DFT results

Bi1 Mn2 Na3 O6 (space group C2/m) / r2SCAN-L / maximum local spin moment 3.550 μB
Lu3FeO6 (space group Cmc21), on the lattice of La3FeO6 / hybrid DFT (HSE06) / maximum local spin moment 4.092 μB / median optical excitation energy 10.13 eV
ilmenite-type NaMnCl3 / revM11 / maximum local spin moment 4.629 μB
Ca2 In1 O6 Os1 (space group P21/c), substitutional aluminum impurity at the indium site (Al_In), 1 in 4 / DFT (r2SCAN) (remark: not the ground state) / maximum local spin moment 1.605 μB
F6 Mo1 Sr1 (space group C2/m), +1.5% biaxial strain in the (100) plane, other dimensions held / HSE03 / maximum local spin moment 1.258 μB
Br1 Se1 V1 (space group P21/m), at 4 GPa / revTPSS / maximum local spin moment 1.911 μB
Mn1 O6 Pd3 (space group Cmmm) / HISS / maximum local spin moment 4.495 μB
Li2MnCl4 (space group I-4), spins parallel / PBEsol+U / maximum local spin moment 4.573 μB
Hg2CuTi-type Ti2CoAl / HSEsol (remark: doubtful) / maximum local spin moment 1.476 μB
B2 Mn1 O6 Sr1 (space group R-3), spins parallel / WC / maximum local spin moment 2.441 μB
Co1 Ga1 S7 Y3 (space group P63), spins ferromagnetic / DFT (PBEsol) / maximum local spin moment 0.773 μB
O8 U3 (space group Cmmm), +1.5% biaxial strain in the (010) plane / hybrid DFT (HSE06) / maximum local spin moment 0.847 μB / strain energy per atom 8.504 meV atom⁻¹ / direction-averaged in-plane stress σ_ip (positive for tension) 5.840 GPa
Mo1 Te6 V2 (space group P-6m2) / TASK / maximum local spin moment 1.457 μB
(11-20)-oriented O6 Ta2 V1 surface (space group P-31m), 7.7 Å film / DFT (r2SCAN) / maximum local spin moment 2.211 μB
Fr1 Mn1 P1 (space group P4/nmm) / hybrid DFT (HSE06) / maximum local spin moment 3.863 μB
fergusonite YTaO4 (space group C2/c), substitutional arsenic impurity at the oxygen site (As_O) (3-fold site), 1 in 16 / rev-vdW-DF2 (remark: doubtful: differences from other cells or methods may come from unequal k-meshes, smearings or other settings) / maximum local spin moment 0.244 μB
GdCdAsO (space group P4/nmm), -2.4% biaxial strain in the (001) plane, other dimensions held / r2SCANh / maximum local spin moment 6.781 μB
S2 V1 (space group R-3m) / hybrid DFT (HSE06) / maximum local spin moment 1.217 μB
C1 Ni1 O5 (space group P1), spins up-down-up-down / LDA+U / maximum local spin moment 1.456 μB / energy relative to the FM-initialized state 1.484 meV per Ni atom
Cu1 Ge2 O5 (space group P-1), on the lattice of CdGe2O5 / hybrid DFT (HSE06) / maximum local spin moment 0.779 μB
Ag2 I4 Mn1 (space group P-42m) / optPBE-vdW / maximum local spin moment 4.232 μB
C2 Cu1 F6 O6 S2 (space group P-1), -1% uniaxial strain along [010] / HLE16 / maximum local spin moment 0.565 μB
LaMn2SiN (space group Cmcm) / WC / maximum local spin moment 2.925 μB
BaMnAs2 (space group I4/mmm), at 1.5 GPa / DFT (PBEsol) / maximum local spin moment 3.041 μB
F6 Ti1 Y1 (space group Fm-3m), -1% biaxial strain in the (110) plane / hybrid DFT (HSE06) / maximum local spin moment 0.905 μB
Cd3 Hg1 Mn2 Te6 (space group P3m1), on the lattice of Cd3HgZn2Te6 / hybrid DFT (HSE06) / maximum local spin moment 4.651 μB
C14H16Cu2N8S4 (space group P-1), at 0.5 GPa / rVV10 / maximum local spin moment 0.449 μB
langasite-type Sr3Fe3Si2NbO14, spins parallel / OFR2 (remark: doubtful: differences from other cells or methods may come from unequal k-meshes, smearings or other settings) / maximum local spin moment 3.931 μB; vs lab value: Sr3Fe3Si2NbO14 (P321): ordered moment = 3.87 μB (for Fe, 1.8 K, neutron powder diffraction)
Cs2FeBrF6 (space group I4/mmm), +2.4% uniaxial strain along [110], other dimensions held / hybrid DFT (HSE06) / maximum local spin moment 4.323 μB / strain energy per atom 0.927 meV atom⁻¹ / uniaxial stress (+ tensile, − compressive) 0.830 GPa
(001)-oriented Br3 Fe1 Tl1 surface (space group Pnma), 22.6 Å film / r2SCAN+rVV10 / maximum local spin moment 3.606 μB
Bi1 Fe2 O8 Sb1 (space group Immm) / r2SCAN+rVV10 / maximum local spin moment 4.043 μB
Cs2PuCl6 (space group P-3m1), +1.6% biaxial strain in the (11-20) plane / hybrid DFT (HSE06) / maximum local spin moment 4.245 μB